Simulation summary

With r²SCAN+U, we obtain for Rb$_2$KCo$_2$F$_7$ (No. 44) a c-axis hole effective mass of 17 m_0 and an effective mass of holes in the a direction of 18 m_0.
Experiment gives GdAl2 (Fd-3m) a saturation moment per atom of 2.33 μB (C15). With r²SCAN0, we obtain for GdAl2 (Fd-3m) (remark: in its own antiferromagnetic order) a magnetization M of 0.00 μ_B/atom.
With r²SCAN+rVV10, we obtain for Cu$_3$VS$_3$ (No. 2) a magnetization M of 0.00 μ_B/atom.
In experiments on ZnTiO3 (R-3), the band gap is 3.1 eV. Calculations on ZnTiO$_3$ (zinc metatitanate) (No. 36) with r2SCAN yield a theoretical lowest direct bandgap of 2.87 eV.
With r²SCAN+rVV10, we obtain for the Nb$_3$Sn(110) [Pm$\bar{3}$n]/TaN(10$\bar{1}$0) [P$\bar{6}$m2] interface an ideal work of separation of 3.67 J/m², a shortest nearest-neighbor distance across the interface of 2.00 Å and a work function of Nb$_3$Sn minus that of TaN of -1.74 eV.
With GW (G0W0 from r²SCAN), we obtain for Pm2O3 (Ia-3) (remark: 4f levels left out) a theoretical bandgap energy of 5.61 eV.
In the lab, LaAlO3 (R-3c) shows a C11 of 337 GPa (Brillouin scattering and ultrasound), a C12 of 151 GPa (Brillouin scattering and ultrasound) and a C13 of 93 GPa (Brillouin scattering and ultrasound). With optB88-vdW, we obtain for rhombohedral lanthanum aluminate (No. 167) a polycrystalline shear modulus G of 97.1 GPa, a polycrystalline elastic modulus E of 249 GPa, a polycrystalline Poisson's ratio ν of 0.283, a C11 of 330 GPa, a C12 of 143 GPa and a C13 of 99.9 GPa.
Calculations on monoclinic rubidium thorium fluoride Rb2ThF7 (C2/c) with r2SCAN yield a magnitude of the Th quadrupole coupling constant of 3073 MHz and a highest-frequency Th NQR line of 837 MHz.
With r²SCAN with HSE06 band edges, we obtain for fluorine substituting for sulfur (F$_\text{S}$) in argyrodite Ag$_8$GeS$_6$ (site 4a at 0.24 0.73 0.11, in the growth that favours it most) a defect formation energy at mid-gap of 0.40 eV.
Calculations on Er2ZrS5 (Pnma) with r2SCAN yield a density of states effective mass for electrons of 1.0 m_0, an effective density of states at the conduction band edge at room temperature of 2.5e+19 cm^-3, a splitting between the lowest and second-lowest conduction bands of 0.25 eV, a hole effective mass m$_p$* of 0.72 m_0, a hole density-of-states effective mass of 0.69 m_0 and a N$_v$ at room temperature of 1.4e+19 cm^-3.
With r²SCAN+rVV10, we obtain for Ge3Sb2O9 (P63/m) a ΔH$_f$ of -1.69 eV per atom.
Calculations on Fe$_2$CoNi$_9$ (No. 123) with r2SCAN yield a density of states within about 0.4 eV of the Fermi energy of 0.791 states/eV per atom, a spin polarisation of the electronic states near the Fermi level of -64.49 % and a maximum local spin moment of 3.152 Bohr magnetons.